Simulation summary

Q: What does r²SCAN with HSE06 band edges give for antisite magnesium on the gallium sublattice (MgGa) in tetragonal Ga2MgGeN4 (I-42m, tetragonal) (at the chemical potential limit most favorable to the defect) (remark: further charges may be stable)?
A: The formation energy in the 0 charge state with the Fermi level at the valence band maximum is 2.03 eV and the formation energy in the -1 charge state with the Fermi level at the valence band maximum is 2.63 eV.

Q: What does r²SCAN give for trigonal Sc2O2Se (P-3m1, trigonal)?
A: The hull distance is 11 meV per atom, the cohesive energy (E_coh) is 6.47 eV/atom and the density is 4.66 g/cm^3.

Q: What does r²SCAN give for cubic Mo2ZrO5 (Pm-3n, cubic)?
A: The ΔHf is -2.43 eV/atom.

Task: estimate the r²SCAN result for ThNF (R-3m).
Answer: 1D u_rms(Th) at 0 K 0.026 Å, 1D u_rms(N) at 0 K 0.054 Å and 1D u_rms(F) at 0 K 0.062 Å

Q: What does r²SCAN give for rhombohedral CuNiMn2Sb2 (R3m, rhombohedral)?
A: The 3d-projected local density of states at the Fermi level per eV per manganese atom is 0.063, the 3d-projected local density of states at the Fermi level per eV per nickel atom is 0.14, the 3d-projected local density of states at the Fermi level per eV per copper atom is 0.035, the 5s-projected local density of states at the Fermi level per eV per antimony atom is 0.015 and the 5p-projected local density of states at the Fermi level per eV per antimony atom is 0.25.

Task: estimate the r²SCAN result for CaMgAu4Zn2 (R-3m).
Answer: CIELAB lightness L* 90, CIELAB a* 1, yellowness (b*) 12 and C*ab 12

Q: What does HSE06 give for a chlorine dopant on an oxygen site (ClO) in ferroelectric TaLiO3 (R3c, rhombohedral) (remark: further charges may be stable)?
A: The full width at half maximum of the emission band at 300 K for hole capture at charge 0 is 0.68 eV.

Task: estimate the r²SCAN+rVV10 result for the 6R-TaS2(0001) surface (S termination above Ta, S and S).
Answer: vacuum work function 5.97 eV
Experimentally, TaS2 (P63/mmc) has a work function of 5.6 eV.

Q: What does r²SCAN give for orthorhombic RbSi2O5H (Pna2_1, orthorhombic)?
A: The r2SCAN Eg w/o SOC is 5.60 eV.

Task: estimate the r²SCAN+rVV10 result for K2Sc2US6 (C2/m).
Answer: magnetic moment per atom 0.00 Bohr magnetons per atom

Q: What does r²SCAN+rVV10 give for the tetragonal AlMg2AgSe4(110) surface (I-42m, tetragonal) (AgAlSe2 termination above Se, from the bulk band edges)?
A: The surface ionization potential is 6.27 eV.

Task: estimate the r²SCAN result for tetragonal GaIr2Zr (I4/mmm, tetragonal) (fixed TiIr2Ga cell).
Answer: wavenumber of the lowest-lying optical phonon at the Brillouin zone centre (negative if imaginary) 151.9 1/cm